r²SCAN run on ScFe10Si2 (space group Immm) finished: cell volume per atom = 12.5 Å³ per atom
r²SCAN run on PdSn5As4 (space group I4/mmm) finished: cell volume per atom = 23.0 Å³ per atom
r²SCAN run on Co7P4 (space group P-6m2) finished: cell volume per atom = 10.8 Å³ per atom
AM05 run on ZrNiAgSi2 (space group I-4m2) finished: cell volume per atom = 15.0 Å³ per atom
r²SCAN+D3(BJ) run on C4H8Cl2N8Zn (space group P21/c), at 3 GPa finished: cell volume per atom = 10.0 Å³ per atom; vs experiment: C4H8Cl2N8Zn (P21/c) at ambient pressure: volume = 12.12 Å³/atom (293 K, diffraction)
PBEsol run on HfV6Sn6 (space group P6/mmm) finished: cell volume per atom = 17.5 Å³ per atom
r²SCAN+rVV10 run on Y8InS4 (space group I4/m) finished: cell volume per atom = 25.2 Å³ per atom
r²SCAN+rVV10 run on SrGeSe2 (space group C2/c) finished: cell volume per atom = 28.2 Å³ per atom
r²SCAN run on Li2Ti2VN5 (space group C2/c) finished: cell volume per atom = 10.6 Å³ per atom
r²SCAN run on BeCdSn2Bi4 (space group I-4) finished: cell volume per atom = 34.4 Å³ per atom
MACE-MPA-0 (machine-learned potential) run on CdCu2O3 (space group Pmmn) finished: cell volume per atom = 12.7 Å³ per atom
LDA run on cubic cesium hafnium bromide finished: cell volume per atom = 31.4 Å³ per atom
r²SCAN run on Sr2In6Cd (space group P-3m1) finished: cell volume per atom = 28.0 Å³ per atom
HSE12s run on SiGe9 (space group Cm) finished: cell volume per atom = 22.6 Å³ per atom
r²SCAN run on V3N2 (space group Pmn21) finished: cell volume per atom = 9.7 Å³ per atom
PBEsol run on NbMo (space group Pm-3m) finished: cell volume per atom = 16.3 Å³ per atom
r²SCAN+rVV10 run on TlPuSn2Br8 (space group P2/m) finished: cell volume per atom = 35.9 Å³ per atom
PBEsol run on Sc2ZrPd3 (space group P4/mmm) finished: cell volume per atom = 17.5 Å³ per atom
r²SCAN+U run on LiFe3O4 (space group P-1) finished: cell volume per atom = 9.5 Å³ per atom
BEEF-vdW run on Ga2GeS (space group I-42d) finished: cell volume per atom = 23.5 Å³ per atom
r²SCAN+rVV10 run on K3AgNp2Se6 (space group C2/m) finished: cell volume per atom = 28.6 Å³ per atom
r²SCAN run on La4Zn4InGa3 (space group Pm) finished: cell volume per atom = 23.3 Å³ per atom
r²SCAN+rVV10 run on Rb2AgU3S8 (space group Cm) finished: cell volume per atom = 30.4 Å³ per atom
r²SCAN run on Co3Al2B2 (space group Cmmm), no spin finished: cell volume per atom = 9.6 Å³ per atom